Within DFT (r2SCAN), Sr₂MgOsO₆ in I4/m is found to have a largest atomic magnetic moment of 0.90 μ_B, a volume magnetization μ0M of 0.19 T and an energy change from FM to the most stable non-FM ordering of 32 meV per magnetic atom.

Within DFT (r2SCAN), Sr₂Y₅As₄ in P-3m1 is found to have a largest atomic magnetic moment of 0.14 μ_B, a volume magnetization μ0M of 0.01 T, a magnitude of the spin polarization at the Fermi level of 12 % and an energy change from FM to the most stable non-FM ordering of 115 meV per magnetic atom.

CsCoVF₆ in Imma was studied in r2SCAN+U, where its largest atomic magnetic moment equals 2.63 μ_B, its volume magnetization μ0M equals 0.08 T and its energy change from FM to the most stable non-FM ordering equals -8 meV per magnetic atom.

CrBe2 in P63/mmc was studied in DFT (r2SCAN), where its largest atomic magnetic moment equals 2.65 μ_B, its volume magnetization μ0M equals 0.00 T and its energy change from FM to the most stable non-FM ordering equals -369 meV per magnetic atom.

GdIrP in I41md was studied in DFT (r2SCAN), where its largest atomic magnetic moment equals 7.04 μ_B, its volume magnetization μ0M equals 1.45 T, its magnitude of the spin polarization at the Fermi level equals 8 % and its energy change from FM to the most stable non-FM ordering equals 0.0 meV per magnetic atom.

Within r2SCAN+U, NiPdF₄ in Cmmm is found to have a largest atomic magnetic moment of 1.72 μ_B, a volume magnetization μ0M of 0.00 T and an energy change from FM to the most stable non-FM ordering of -52 meV per magnetic atom.

Li3FeN2 in Pm was studied in DFT (r2SCAN), where its largest atomic magnetic moment equals 3.27 μ_B, its volume magnetization μ0M equals 0.00 T and its energy change from FM to the most stable non-FM ordering equals -469.1 meV per magnetic atom.

Within r2SCAN+U, RbNaCoO3 in Cmcm is found to have a largest atomic magnetic moment of 2.13 μ_B, a volume magnetization μ0M of 0.00 T and an energy change from FM to the most stable non-FM ordering of -37 meV per magnetic atom.

ZnNi(CN)₂ in P-4m2 was studied in DFT (r2SCAN) (remark: the magnetic order is undecided), where its largest atomic magnetic moment equals 0.24 μ_B, its volume magnetization μ0M equals 0.00 T, its magnitude of the spin polarization at the Fermi level equals 0.0 % and its energy change from FM to the most stable non-FM ordering equals -3 meV per magnetic atom.

Within DFT (r2SCAN), NpIr₂Si₂ in I4/mmm (remark: the magnetic order is undecided) is found to have a largest atomic magnetic moment of 3.62 μ_B, a volume magnetization μ0M of 0.00 T, a magnitude of the spin polarization at the Fermi level of 0.0 % and an energy change from FM to the most stable non-FM ordering of -2 meV per magnetic atom.

MnBe2B2 in I4/mmm was studied in DFT (r2SCAN), where its largest atomic magnetic moment equals 2.92 μ_B, its volume magnetization μ0M equals 0.00 T, its magnitude of the spin polarization at the Fermi level equals 0.0 % and its energy change from FM to the most stable non-FM ordering equals -81 meV per magnetic atom.

U2O5 in Cmcm was studied in r2SCAN+U, where its largest atomic magnetic moment equals 0.87 μ_B, its volume magnetization μ0M equals 0.00 T and its energy change from FM to the most stable non-FM ordering equals -5 meV per magnetic atom.

Within DFT (r2SCAN), Bi2CoMnO6 in P21/c is found to have a largest atomic magnetic moment of 2.63 μ_B, a volume magnetization μ0M of 0.60 T and an energy change from FM to the most stable non-FM ordering of 3 meV per magnetic atom.

HgNiF₅ in C2/m was studied in r2SCAN+U, where its largest atomic magnetic moment equals 0.92 μ_B, its volume magnetization μ0M equals 0.00 T and its energy change from FM to the most stable non-FM ordering equals -61 meV per magnetic atom.

Within DFT (r2SCAN), BaEuZn₂Si₂ in P-3m1 (remark: the magnetic order is undecided) is found to have a largest atomic magnetic moment of 6.78 μ_B, a volume magnetization μ0M of 0.00 T, a magnitude of the spin polarization at the Fermi level of 0.0 % and an energy change from FM to the most stable non-FM ordering of -2 meV per magnetic atom.

FeNiB₂ in Pmc2₁ was studied in DFT (r2SCAN), where its largest atomic magnetic moment equals 1.96 μ_B, its volume magnetization μ0M equals 0.00 T, its magnitude of the spin polarization at the Fermi level equals 0.0 % and its energy change from FM to the most stable non-FM ordering equals -38.3 meV per magnetic atom.

MnScO(AsO₄) in C2/c was studied in r2SCAN+U, where its largest atomic magnetic moment equals 4.26 μ_B, its volume magnetization μ0M equals 0.00 T and its energy change from FM to the most stable non-FM ordering equals -13 meV per magnetic atom.

Np₃Zr₃Ru₄Pb₂ in P4/mmm was studied in DFT-PBE, where its largest atomic magnetic moment equals 4.29 μ_B, its volume magnetization μ0M equals 0.12 T, its magnitude of the spin polarization at the Fermi level equals 39 % and its energy change from FM to the most stable non-FM ordering equals -25 meV per magnetic atom.

K₂NiP₂ in Cmcm was studied in DFT (r2SCAN), where its largest atomic magnetic moment equals 0.19 μ_B, its volume magnetization μ0M equals 0.06 T, its magnitude of the spin polarization at the Fermi level equals 51 % and its energy change from FM to the most stable non-FM ordering equals 11.5 meV per magnetic atom.

Within DFT (r2SCAN), Na₂FeO₃ in Cc is found to have a largest atomic magnetic moment of 2.85 μ_B, a volume magnetization μ0M of 0.00 T and an energy change from FM to the most stable non-FM ordering of -104 meV per magnetic atom.

Within PBE+U, Li3Fe2O5 in C2/m is found to have a largest atomic magnetic moment of 3.74 μ_B, a volume magnetization μ0M of 0.00 T and an energy change from FM to the most stable non-FM ordering of -55 meV per magnetic atom.

Within DFT-PBE, Ca₂VBr₂Cl₄ in C2/m is found to have a largest atomic magnetic moment of 2.45 μ_B, a volume magnetization μ0M of 0.12 T and an energy change from FM to the most stable non-FM ordering of 0.0 meV per magnetic atom.

Cu₅Au₄O₁₁ in C2 was studied in DFT (r2SCAN) (remark: the magnetic order is undecided), where its largest atomic magnetic moment equals 0.57 μ_B and its volume magnetization μ0M equals 0.00 T.

Within DFT (r2SCAN), Fe₃Ge₂Sb in P6/mmm is found to have a largest atomic magnetic moment of 2.53 μ_B, a volume magnetization μ0M of 0.00 T, a magnitude of the spin polarization at the Fermi level of 0.0 % and an energy change from FM to the most stable non-FM ordering of -14 meV per magnetic atom.

Within r2SCAN+U+rVV10, FeBr₂·2H₂O in C2/m is found to have a largest atomic magnetic moment of 3.42 μ_B, a volume magnetization μ0M of 0.00 T and an energy change from FM to the most stable non-FM ordering of -2 meV per magnetic atom.

NpCoP in P-6m2 was studied in DFT (r2SCAN), where its largest atomic magnetic moment equals 3.54 μ_B, its volume magnetization μ0M equals 0.68 T, its magnitude of the spin polarization at the Fermi level equals 92 % and its energy change from FM to the most stable non-FM ordering equals 26 meV per magnetic atom.

KEuS₂ in R-3m was studied in DFT-PBE, where its largest atomic magnetic moment equals 6.33 μ_B, its volume magnetization μ0M equals 0.63 T, its magnitude of the spin polarization at the Fermi level equals 100 % and its energy change from FM to the most stable non-FM ordering equals 1 meV per magnetic atom.

Within r2SCAN+U, CsFeGe₂O₆ in P1 is found to have a largest atomic magnetic moment of 3.81 μ_B, a volume magnetization μ0M of 0.00 T and an energy change from FM to the most stable non-FM ordering of -7 meV per magnetic atom.

Within DFT (r2SCAN), CuCr₂O₄ in I4₁/amd is found to have a largest atomic magnetic moment of 2.30 μ_B, a volume magnetization μ0M of 0.00 T and an energy change from FM to the most stable non-FM ordering of -1.3 meV per magnetic atom. Experimentally, it has an ordered moment of 2.61 μB (for Cr, the total of its ferrimagnetic and antiferromagnetic components, at 2 K, by neutron diffraction, on a powder) and a saturation moment per atom of 0.071 μB (tetragonal spinel (c/a < 1), approximate).

Within r2SCAN+U, Cs₃NiO₂(O₂)₂ in P-1 (remark: the magnetic order is undecided) is found to have a largest atomic magnetic moment of 0.79 μ_B, a volume magnetization μ0M of 0.10 T and an energy change from FM to the most stable non-FM ordering of 0.0 meV per magnetic atom.

Within DFT (r2SCAN), FeS in P4₂/mmc is found to have a largest atomic magnetic moment of 2.98 μ_B, a volume magnetization μ0M of 0.00 T and an energy change from FM to the most stable non-FM ordering of -432.7 meV per magnetic atom. Experimentally, FeS (hexagonal) has an ordered moment of 4 μB (for Fe, neutron diffraction).

Within DFT (r2SCAN), U₂Ru₅B₄ in Pbam (remark: the magnetic order is undecided) is found to have a largest atomic magnetic moment of 1.69 μ_B, a volume magnetization μ0M of 0.32 T and a magnitude of the spin polarization at the Fermi level of 45 %.